DFT results

Calculations on C₄H₈N₁₀O₈ (P-1) (under biaxial strain of +0.8% in the (010) plane) with rVV10 yield a volume per atom of 9.7 A^3/atom. In experiments on unstrained C4H8N10O8 (P-1), the volume is 9.79 Å³/atom (296 K, diffraction). With hybrid DFT (HSE06), we obtain for Ir₄YMg (F-43m) a volume per atom of 17.0 A^3/atom. With r²SCAN+rVV10, we obtain for CaNaCl₃ (R-3) a volume per atom of 25.9 A^3/atom. Calculations on ReCrNb₁₀ (I4/mmm) with DFT (r2SCAN) yield a volume per atom of 17.2 A^3/atom. With DFT (r2SCAN), we obtain for GdY3V4O16 (C222) a volume per atom of 13.4 A^3/atom. Calculations on In₃Ag₂CuMg₃ (P-62m) with DFT (r2SCAN) yield a volume per atom of 19.5 A^3/atom. With DFT (PBEsol), we obtain for Hf₃ScN₄ (Pm-3m) a volume per atom of 11.3 A^3/atom. With DFT (r2SCAN), we obtain for SnMgO₃ (P-31c) a volume per atom of 11.4 A^3/atom. With DFT (r2SCAN), we obtain for Ba2Sr3O(O2)4 (C2/m) a volume per atom of 15.7 A^3/atom. Calculations on MoV₂O₈ (P-1) (treated as non-magnetic) with r²SCAN+rVV10 yield a volume per atom of 13.1 A^3/atom. In experiments on MoV2O8 (Cmm2), the volume is 13.18 Å³/atom (diffraction). Calculations on ThBa₆O₈ (Fm-3m) with DFT (r2SCAN) yield a volume per atom of 22.1 A^3/atom. Calculations on SnPbSTe (P2₁/m) with PET-MAD-S 1.6 (machine-learned potential) yield a volume per atom of 30.6 A^3/atom.